Calculated properties

DFT (r2SCAN) predicts that CeFe2SiC [Cmcm] has a calculated band-gap energy of 0.0 eV.
hybrid DFT (HSE06) gives Se incorporated on the Si site in Hf2Si2N2O5 glass (mean over sites) (remark: this method missed its lab check in oxides; a learned potential made the glass; only 1 of 6 sites gave a value) a vertical trap level above the valence band edge for q = +2 → +1 of 3.37 eV, a vertical trap depth below the conduction band edge for q = +2 → +1 of 0.81 eV, a vertical trap level above the valence band edge for q = +1 → 0 of 2.21 eV and a vertical trap depth below the conduction band edge for q = +1 → 0 of 1.96 eV.
Experimentally, LiCrO2 (R-3m) has a volume of 8.76 Å³/atom (diffraction). r²SCAN+rVV10 predicts that lithium chromium oxide [Pnma] has a volume of 8 Å^3/atom.
DFT (r2SCAN) gives ScRhIr2B [P4/mmm] an asymmetry parameter of the electric field gradient at B of 0.00.
DFT (r2SCAN) predicts that Tm4Mn4Sn7 [I4/mmm] has an incompressibility of 71 GPa.
DFT (r2SCAN) gives Cs3KMg2F9 [P-3m1] a Vzz(K) of -1.59 ×10²¹ V/m², an asymmetry parameter of the electric field gradient at K of 0.00, a modulus of the potassium nuclear quadrupole coupling e²Qq/h of 2.32 MHz, a highest K NQR frequency of 1.16 MHz, a Vzz(Mg) of 0.19 ×10²¹ V/m² and an asymmetry parameter of the electric field gradient at Mg of 0.00.
DFT (r2SCAN) gives V6NiIr5 [P2/m] a Vzz(Ni) of 1.31 ×10²¹ V/m², an asymmetry parameter of the electric field gradient at Ni of 0.52, a modulus of the nickel nuclear quadrupole coupling e²Qq/h of 5.14 MHz and a highest Ni NQR frequency of 2.69 MHz.
r²SCAN+U+rVV10 gives LiTlMnBr4 [I-4] a Neel temperature of 1.6 K, a molecular-field ordering temperature of 2.5 K, a Weiss constant θ of -5.5 K, a magnon bandwidth W of 0.40 meV, a speed of the fastest magnons of 0.25 km/s and a magnon velocity (minimum) of 0.12 km/s.
DFT (r2SCAN) predicts that MgZr2Nb [P4/mmm] has an imaginary dielectric function ε2 (interband only) at 0.5 eV of 70, an imaginary dielectric function ε2 (interband only) at 0.75 eV of 46, an imaginary dielectric function ε2 (interband only) at 1 eV of 29, an imaginary dielectric function ε2 (interband only) at 1.25 eV of 29, an imaginary dielectric function ε2 (interband only) at 1.5 eV of 22 and an imaginary dielectric function ε2 (interband only) at 2 eV of 18.
DFT (r2SCAN) predicts that CuIr2O6 [P321] has an elastic stiffness C11 of 396 GPa, an elastic stiffness C12 of 197 GPa, an elastic stiffness C13 of 203 GPa, an elastic stiffness C33 of 285 GPa, an elastic stiffness C44 of 156 GPa and an elastic stiffness C14 of -2.9 GPa.
DFT (r2SCAN) predicts that Mg6Ag3Ga [P21/m] has an avg. Bader charge (Mg) of 1.45 e, an avg. Bader charge (Ag) of -2.12 e and an avg. Bader charge (Ga) of -2.33 e.
r²SCAN+DMFT at 600 K with a fixed double counting gives Ti3NbCo8Al4 [Pm-3m] (double counting: fixed, bands: r2scan, kelvin: 600) a percentage of magnetic-ion-derived states at the poorer edge of the DMFT gap Eg, reported as 0 if Eg is zero or set by a wide band of 0.00 %.
PET-OMat-S (machine-learned potential) predicts that Hf4IrAu [P4/mmm] (+3% uniaxial strain along [001]) has a volume of 20 Å^3/atom.
hybrid DFT (HSE06) gives K3Ba2OsO6 [C2/m] a calculated lowest direct bandgap of 2.76 eV.
DFT (PBEsol) gives Al2B2P3N [P3m1] (remark: without LO-TO splitting) a highest Γ-point phonon frequency of 736 cm-1.
r²SCAN+rVV10 predicts that Cu2Al2Te3S [C2] has an incompressibility of 65 GPa.